Calculated properties

- Pt6 Sn1 Zr1 [P4/mmm]: r²SCAN C11 312 GPa, C12 186 GPa, C13 185 GPa, C33 302 GPa, C44 91.0 GPa, C66 103 GPa
- Ba2 O6 Ti1 Zr1 [Fm-3m], n-type carriers: HSE06 + SOC absolute Seebeck coefficient S(T = 600 K) at doping level N = 1e+18 cm⁻³ -698 μV K⁻¹, absolute Seebeck coefficient S(T = 600 K) at doping level N = 1e+19 cm⁻³ -500 μV K⁻¹, absolute Seebeck coefficient S(T = 600 K) at doping level N = 1e+20 cm⁻³ -305 μV K⁻¹, absolute Seebeck coefficient S(T = 600 K) at doping level N = 1e+21 cm⁻³ -132 μV K⁻¹
- InNbO4 [Pnc2], +1.2% biaxial strain in the (001) plane: GGA-PBEsol lowest optical phonon frequency at Γ (imaginary shown as negative) 120.5 cm⁻¹, mean clamped-ion dielectric constant 5.410, zero-frequency electronic refractive index (directional average) 2.326
- Ag4 Cd1 S7 Si2 [Cc]: r²SCAN average Bader volume per Ag atom 21.4 Å3, average Bader volume per Cd atom 20.0 Å3, average Bader volume per Si atom 6.0 Å3, average Bader volume per S atom 26.7 Å3
- Cd3SeS2 [Fdd2], Se on Cd's site, site 16b at 0.01 0.08 0.5: r2SCAN+rVV10 with HSE06 band edges unpaired-electron count n_unp at a net charge of +2 0.00, unpaired-electron count n_unp at a net charge of +1 1, unpaired-electron count n_unp at a net charge of 0 0.00, unpaired-electron count n_unp at a net charge of -1 1, unpaired-electron count n_unp at a net charge of -2 0.00
- Co1 Ti2 [I4/mmm], at 8 GPa: rev-vdW-DF2 theoretical bandgap 0.00 eV; vs measured: Co1 Ti2 (Fd-3m) at ambient pressure: band gap = 0 eV (a metal, no gap)
- Mg2AgAlS4 [I-42m], (100) surface, 5.7 Å film: HSE06 theoretical bandgap 2.56 eV
- SrCaRh2Ge2 [P4mm]: r²SCAN unit cell dimension a 4.207 Å, lattice parameter c 7.380 Å
- R-3 NiTiO3(0001) on R-3c InF3(0001): r2SCAN+rVV10 interfacial work of separation 1.35 J/m2, minimum interfacial distance 1.99 Å, dipole-induced potential shift at the interface -1.17 eV
- Fm-3m MgO(100) on Fm-3m Mg2Ge(110): r2SCAN+rVV10 with HSE06 band edges valence-band edge of the film above that of the substrate -3.48 eV, conduction-band edge of the film above that of the substrate 2.80 eV
- Ca3Sn2PbTe6 [C2/m]: SevenNet-0 (machine-learned potential) lowest optical phonon frequency at Γ (imaginary shown as negative) 18.50 cm⁻¹
- K2Fe2Cl7 [C2/m]: r2SCAN+U+rVV10 electron effective mass along [100] 19 m₀
- (H3O)I·2H2O [Cc]: r2SCAN+rVV10 hull distance 0.0 meV atom⁻¹, E_coh 3.32 eV per atom, density 2.58 g/cm3, formation enthalpy with spin-orbit coupling -0.920 eV per atom
- C3 Ge3 Mn2 V4 [C2/c]: r²SCAN atomic volume 11.8 A^3/atom
- Hf2 K3 Li1 S6 [C2/m]: HSE06 theoretical direct gap E_g^dir 3.26 eV, theoretical band-gap energy (incl. SOC) 2.96 eV, theoretical direct band gap with SOC 3.26 eV
- Y3Sb2As [P-3m1]: r2SCAN+rVV10 NN Y–As separation 2.94 Å, NN Y–Sb separation 3.07 Å